Simulation summary

Q: What does HSE06 give for PbCdZn2Se4 (I-4)?
A: The volume is 28.1 Å³ per atom.

Task: estimate the r2SCAN+U result for Ca2YMn3O9 (Pnma).
Answer: volume 10.7 Å³ per atom

Task: estimate the r2SCAN result for Rb2MgCl2Br2 (I4/mmm).
Answer: volume 30.8 Å³ per atom

Task: estimate the LDA result for C14H12F12I2N2 (P-1).
Answer: volume 10.4 Å³ per atom
Measurements on C14H12F12I2N2 (P-1) find a volume of 12.08 Å³/atom (90 K, diffraction).

Task: estimate the PET-MAD-S 1.6+D3(BJ) (machine-learned potential) result for SrMg2P2 (P-3m1) (+1.6% strain applied along the [0001] axis).
Answer: volume 23.0 Å³ per atom

Task: estimate the r2SCANh result for LaOBr (P4/nmm).
Answer: volume 21.8 Å³ per atom
Experimentally, it has a volume of 21.07 Å³/atom (diffraction).

Task: estimate the r2SCAN result for KFePt3O8 (Cm).
Answer: volume 12.1 Å³ per atom

Task: estimate the PET-MAD-S 1.6 (machine-learned potential) result for Al2HfZn3 (P4/mmm).
Answer: volume 15.9 Å³ per atom

Task: estimate the r2SCAN result for V5Ru6Ge (P2/m).
Answer: volume 13.4 Å³ per atom

Q: What does r2SCAN give for Th2Rh3IrSi4 (P-4m2)?
A: The volume is 17.2 Å³ per atom.

Q: What does PBEsol give for Ga3BP4 (R3m) (+2% uniaxial strain along [0001])?
A: The volume is 18.1 Å³ per atom.

Task: estimate the r2SCAN result for K4Nb6O13 (I4/mmm).
Answer: volume 13.9 Å³ per atom

Q: What does SCAN+rVV10 give for HfPtSi (F-43m) (at 5 GPa)?
A: The volume is 17.6 Å³ per atom.
When HfPtSi (Pnma) at ambient pressure is measured, the volume is 15.91 Å³/atom (diffraction).

Task: estimate the r2SCAN result for TaVSi2As2 (P4mm).
Answer: volume 15.2 Å³ per atom

Q: What does r2SCAN+rVV10 give for C6H4ClCu2N5 (Cc)?
A: The volume is 10.7 Å³ per atom.
As measured, it has a volume of 11.31 Å³/atom (298 K, diffraction).

Task: estimate the PBEsol result for Ta6GaPt (Pm-3).
Answer: volume 16.9 Å³ per atom

Task: estimate the r2SCAN result for Ba2Sr2Au3 (I213).
Answer: volume 34.2 Å³ per atom

Task: estimate the r2SCAN+rVV10 result for TaNbCSe2 (P3m1).
Answer: volume 17.3 Å³ per atom

Q: What does r2SCAN give for Ca3Mg2Ni13 (R-3m)?
A: The volume is 13.8 Å³ per atom.

Q: What does r2SCAN+rVV10 give for Rb2SnAs2 (Ibam)?
A: The volume is 35.9 Å³ per atom.
As measured, Rb2SnAs2 (Ibam) has a volume of 36.15 Å³/atom (diffraction).

Task: estimate the r2SCAN+SOC result for LiVF6 (Fm-3m).
Answer: volume 13.5 Å³ per atom

Q: What does HSE06 give for Cr4Zn (I4/m)?
A: The volume is 11.6 Å³ per atom.

Q: What does r2SCAN+D4 give for Bi3Te4 (R-3m)?
A: The volume is 34.8 Å³ per atom.

Task: estimate the PET-OMat-S (machine-learned potential) result for Mn3Pb (Pm-3m) (remark: not the ground state).
Answer: volume 16.7 Å³ per atom